DFT results

ordered Cs1.5Na0.5Se in No. 72 by r2SCAN+rVV10 shifted to the HSE06 gap → long-wavelength refractive index 1.96, high-frequency dielectric constant 3.86, n at 589 nm 2.07, birefringence in the long-wavelength limit 0.047, optical anisotropy Δn (589 nm) 0.071, Abbe number 11
delafossite LaCuO2, biaxially strained by -2.4% in the (0001) plane by PBEsol+U → average volume per atom 17.1 Å3/atom; vs measured: unstrained LaCuO2 (R-3m): volume = 18.10 Å³/atom (diffraction)
CsLiMoO4 in No. 216 by DFT (r2SCAN) → largest electronic linear electro-optic coefficient r^el 1.03 pm/V, refr. index 1.57
CaIrN in No. 131 by DFT (r2SCAN) → mean Bader atomic volume of calcium 12.5 Å^3, mean Bader atomic volume of iridium 24.9 Å^3, mean Bader atomic volume of nitrogen 12.3 Å^3
In3Ga4AlAs8 in No. 38, neutral interstitial hydrogen, 32-atom simulation cell by DFT (PBEsol) → theoretical energy gap between occupied and unoccupied states 0.000 eV
Ba4Pd3 in No. 166 by DFT (r2SCAN) → elastic modulus c11 44.1 GPa, elastic modulus c12 20.9 GPa, elastic modulus c13 24.2 GPa, elastic modulus c33 38.2 GPa, elastic modulus c44 16.6 GPa, elastic modulus c14 7.0 GPa
Sr2Ag3GaAl4 in P-4m2 by DFT (r2SCAN) → electronic DOS at the Fermi energy 0.43 per eV per atom
W2B/Si(110) Schottky junction by DFT (r2SCAN) → interfacial energy 1.52 J/m²
Ag2Mg2F7 in No. 227 by hybrid DFT (HSE06) → theoretical single-spin-channel band gap 5.53 eV
TaMn4Pt15 in No. 123 by DFT (r2SCAN) → heat of formation -0.58 eV atom⁻¹
ScNiAlO4 in No. 74, neutral oxygen monovacancy (4-fold site), pure-element reservoirs, 28-atom supercell by hybrid DFT (HSE06) (remark: not the ground state; doubtful: it includes the strain energy of another functional's geometry) → formation enthalpy 6.32 eV
TlNdSe2 in R-3m by r2SCAN+SOC → intrinsic Seebeck coefficient at 900 K 290 uV/K
La2MgPd3Sb4 in No. 115 by DFT (r2SCAN) → ρλ along the worst axis 227 ×10⁻¹⁶ Ω m²
ErSi on ZnO(10-10) by r2SCAN with HSE06 band edges (remark: this method failed its lab check; 4f levels left out) → n-type SBH -0.32 eV, p-type SBH 2.82 eV
ScMgPt6 in P4/mmm by DFT (r2SCAN) → CIELAB lightness L* 80, a* value -2, CIE 1976 b* coordinate -12, C*_ab 12
orthorhombic W2C by DFT (r2SCAN) → V_zz at the W nucleus -14.8 ×10²¹ V/m², electric field gradient asymmetry η at the tungsten nucleus 0.44, V_zz at the C nucleus 0.25 ×10²¹ V/m², electric field gradient asymmetry η at the carbon nucleus 0.67